Measured properties

formula & method & unit cell volume [Å³] \\
\hline
PuPd (Pnma, 8 atoms per cell, diffraction) & experiment & 188.9 \\
CoNb4P (Nb4CoSi type, P4/mcc, 12 atoms per cell, X-ray diffraction) & experiment & 187 \\
CoCu2SnSe4 (I-42m, 16 atoms per cell, diffraction) & experiment & 363.4 \\
Sr2IrO4 (I41/acd, 56 atoms per cell, polycrystal, 298 K, XRD Rietveld refinement) & experiment & 780.2 \\
La5MgRe3O16 (P-1, 25 atoms per cell, diffraction) & experiment & 321.5 \\
MnPd (Pm-3m, 2 atoms per cell, diffraction) & experiment & 31.26 \\
RbSn (I41/acd, 64 atoms per cell, 295 K, diffraction) & experiment & 2656 \\
Co2MnGe (Heusler, Fm-3m, Z = 4) & experiment & 189.4 \\